Simulation summary

La₁₆Ni₈O₃₃ (space group I4̄)
functional: r2SCAN
E_hull: 10 meV per atom
cohesion energy: 6.34 eV/atom
N(E_F): 0.006 per eV per atom
Sommerfeld constant without mass enhancement: 0.85 mJ/(mol K²)
theoretical density: 7.06 g cm⁻³

NiIrCu₂ (space group C2/m)
functional: r2SCAN
E_hull: 70 meV per atom
cohesion energy: 4.83 eV/atom
N(E_F): 0.76 per eV per atom
Sommerfeld constant without mass enhancement: 7.20 mJ/(mol K²)
theoretical density: 13.06 g cm⁻³
energy of formation including the spin-orbit interaction: 0.047 eV/atom

ScTiCo₂Sb₂ (space group Pmn2₁)
functional: r2SCAN
E_hull: 83 meV per atom
cohesion energy: 4.50 eV/atom
N(E_F): 0.99 per eV per atom
Sommerfeld constant without mass enhancement: 14.04 mJ/(mol K²)
theoretical density: 7.11 g cm⁻³
energy of formation including the spin-orbit interaction: -0.618 eV/atom

Y₃ScAs₄ (space group P2/c)
functional: r2SCAN
E_hull: 19 meV per atom
cohesion energy: 5.22 eV/atom
N(E_F): 0.08 per eV per atom
Sommerfeld constant without mass enhancement: 1.52 mJ/(mol K²)
theoretical density: 5.36 g cm⁻³

YPt5Ge (space group P4/mmm)
functional: r2SCAN
E_hull: 0.0 meV per atom
cohesion energy: 6.04 eV/atom
N(E_F): 0.23 per eV per atom
Sommerfeld constant without mass enhancement: 3.71 mJ/(mol K²)
theoretical density: 15.94 g cm⁻³
energy of formation including the spin-orbit interaction: -0.790 eV/atom

Y₅PdAu₄ (space group P4/mmm)
functional: r2SCAN
E_hull: 45 meV per atom
cohesion energy: 4.75 eV/atom
N(E_F): 0.55 per eV per atom
Sommerfeld constant without mass enhancement: 13.0 mJ/(mol K²)
theoretical density: 9.78 g cm⁻³
energy of formation including the spin-orbit interaction: -0.929 eV/atom

Y₅Rh₂Au₂ (space group Cmce)
functional: r2SCAN
E_hull: 27 meV per atom
cohesion energy: 5.08 eV/atom
N(E_F): 0.72 per eV per atom
Sommerfeld constant without mass enhancement: 15.39 mJ/(mol K²)
theoretical density: 8.12 g cm⁻³
energy of formation including the spin-orbit interaction: -0.836 eV/atom

LaRhAu (space group Pmma)
functional: r2SCAN
E_hull: 87 meV per atom
cohesion energy: 4.99 eV/atom
N(E_F): 0.58 per eV per atom
Sommerfeld constant without mass enhancement: 4.14 mJ/(mol K²)
theoretical density: 10.31 g cm⁻³
energy of formation including the spin-orbit interaction: -0.726 eV/atom

Hf₂CoPt₉ (space group P4/mmm)
functional: r2SCAN
E_hull: 3 meV per atom
cohesion energy: 6.52 eV/atom
N(E_F): 0.54 per eV per atom
Sommerfeld constant without mass enhancement: 15.4 mJ/(mol K²)
theoretical density: 19.28 g cm⁻³
energy of formation including the spin-orbit interaction: -0.785 eV/atom

Zn₂FeIrO₆ (space group P2₁/c)
functional: r²SCAN+U
E_hull: 89 meV per atom
N(E_F): 0.11 per eV per atom
Sommerfeld constant without mass enhancement: 2.6 mJ/(mol K²)
theoretical density: 7.79 g cm⁻³
energy of formation including the spin-orbit interaction: -1.366 eV/atom

Sr₃LaAg₄ (space group P4/mmm)
functional: r2SCAN
E_hull: 44 meV per atom
cohesion energy: 2.84 eV/atom
N(E_F): 0.86 per eV per atom
Sommerfeld constant without mass enhancement: 16.16 mJ/(mol K²)
theoretical density: 5.92 g cm⁻³

Y₃Mg₃Pd₂Pt (space group P6̄2m)
functional: r2SCAN
E_hull: 5 meV per atom
cohesion energy: 4.28 eV/atom
N(E_F): 0.76 per eV per atom
Sommerfeld constant without mass enhancement: 16.20 mJ/(mol K²)
theoretical density: 6.40 g cm⁻³
energy of formation including the spin-orbit interaction: -0.785 eV/atom

MnFe₃ (space group P4/mmm)
functional: r2SCAN
E_hull: 79 meV per atom
cohesion energy: 4.23 eV/atom
N(E_F): 0.74 per eV per atom
Sommerfeld constant without mass enhancement: 7.00 mJ/(mol K²)
theoretical density: 7.61 g cm⁻³

Pt3In2 (space group P63/mmc)
functional: r2SCAN
E_hull: 0.0 meV per atom
cohesion energy: 4.95 eV/atom
N(E_F): 0.14 per eV per atom
Sommerfeld constant without mass enhancement: 1.70 mJ/(mol K²)
theoretical density: 14.35 g cm⁻³
energy of formation including the spin-orbit interaction: -0.543 eV/atom
observed: Sommerfeld coefficient 2 mJ/(mol K²) (from the low-temperature heat capacity, on a polycrystal)

La4FeCl5 (space group C2/m)
functional: r²SCAN+rVV10
E_hull: 48 meV per atom
cohesion energy: 4.73 eV/atom
N(E_F): 0.13 per eV per atom
Sommerfeld constant without mass enhancement: 3.1 mJ/(mol K²)
theoretical density: 5.07 g cm⁻³

ScMgAgAl (space group F-43m)
functional: r2SCAN
E_hull: 64 meV per atom
cohesion energy: 3.33 eV/atom
N(E_F): 0.35 per eV per atom
Sommerfeld constant without mass enhancement: 3.32 mJ/(mol K²)
theoretical density: 4.48 g cm⁻³